Computed values

When AgZn2 (space group I4/mcm) is calculated with SevenNet-0 (machine-learned potential), the volume is 17 Å³ per atom.
We ran r2SCAN+rVV10 on Cu2FeI4 (space group I-42m) and found that its volume is 30 Å³ per atom.
When Cu2KS2 (space group I4/mmm) is calculated with r2SCAN+rVV10, the volume is 19 Å³ per atom.
When vacancy-ordered double perovskite rubidium hexachlorotitanate is calculated with PET-OMAD-S (machine-learned potential), the volume is 27 Å³ per atom. In experiments on Rb2TiCl6 (Fm-3m), the volume is 27.13 Å³/atom (diffraction).
We ran LDA on LiSe2Tl (space group I-42d) and found that its volume is 26 Å³ per atom.
We ran r2SCAN on I6Ra2Sr (space group Immm) and found that its volume is 49 Å³ per atom.
When rock-salt scandium phosphide is calculated with PBEsol, the volume is 18 Å³ per atom. When it is measured, the volume is 18.74 Å³/atom (diffraction).
We ran PBEsol on B3 beryllium telluride (P = 2 GPa) and found that its volume is 21 Å³ per atom.
When hexagonal zinc selenide is calculated with PBEsol, the volume is 22 Å³ per atom. Measurements on it find a volume of 22.39 Å³/atom (diffraction).
We ran r2SCAN on iridium pentafluoride (space group Cmc2_1) and found that its volume is 16 Å³ per atom.
We ran r2SCAN on NbSiC2 (space group R3m) and found that its volume is 12 Å³ per atom.
We ran r2SCAN on As2CaGeMg4 (space group P-3m1) and found that its volume is 23 Å³ per atom.